Computed values

Compound, Space group, System, measured, Theory, Remark, net magnetization [Bohr magnetons per atom]
Pd2Bi, I4/mmm, -, -, r2SCAN+rVV10, -, 0.00
HfCrB2, Amm2, -, -, r²SCAN, -, 0.00
Ca4SbBr5, P2/m, -, -, r2SCAN+rVV10, -, 0.00
Tb4FeGa12, Im-3m, -, -, r²SCAN, 4f moments left out, 0.11
MgMnC2O6, R-3, -1.5% biaxial strain in the (10-10) plane, -, SOGGA11, -, 0.50
CeRuGeSi, P2_1/m, -, -, r²SCAN, -, 0.00
LaCeAg2O2Se2, P4mm, -, -, r²SCAN, -, 0.00
La2ZnMnO6, C2/m, -, -, r2SCAN+U, -, 0.00
Li2PaSn3Se6, C2/m, -, -, r2SCAN+rVV10, -, 0.00
Ba3Cr2O8, R-3m, +0.75% biaxial strain in the (10-10) plane, -, HSE06, -, 0.15
YFeRh4Ga2, P4/mmm, -, -, r²SCAN, -, 0.56
Ca5Pd2Si, I4/mcm, -, -, r²SCAN, -, 0.07
MgMnRh2, R-3m, -, -, r²SCAN, -, 0.00
BaV13O18, P1, -, -, r2SCAN+U, the magnetic order is undecided, 0.09
Cs8Ga27Sb19, R3, -, -, r2SCAN+rVV10, -, 0.00
MnFe4Ge3, Im-3m, -, -, TM, -, 0.38
Mn2H2I7, P1, -, -, r2SCAN+U+rVV10, -, 0.82
InFeB2O6, R-3, spins up-up-down, -, TASK, -, 0.17
full-Heusler Co2MnGa, -, -0.8% uniaxial strain along [110], "unstrained Co2MnGa (L2_1 full Heusler, Fm-3m): saturation moment per atom 0.975 μB (single crystal, 50 K, vibrating sample magnetometry)", PBEsol, -, 1.02
TlBa2PbO6, Pmna, -, -, r2SCAN+rVV10, -, 0.00
CuAs2O6, C2/m, -, -, r²SCAN, -, 0.00
NiIrPt2, Cmmm, -, -, r²SCAN, -, 0.39
GaAlTe3, Cc, -, -, r²SCAN, -, 0.00
NaBa4Sb3O12, Im-3m, -, -, r²SCAN, -, 0.00
Bi3SiO7, P6_3, -, -, r²SCAN, -, 0.09
LiLa2RuO6, C2/m, -, -, optB88-vdW, -, 0.30
MgCu2-type cerium dialuminide, -, -, -, revTPSS, -, 0.32
Mn3Pt2, P4/mmm, -1% uniaxial strain along [100], -, WC, not the ground state; doubtful, 1.78
Sr2VWO6, C2/m, -, -, r2SCAN+U, -, 0.00
D019 WCo3, P6_3/mmc, -, -, WC, -, 0.15
Ca6MnN5, P6_3/mcm, -, -, r²SCAN, -, 0.00
Cs2K3PuO6, C2/m, -, -, r2SCAN+U, -, 0.08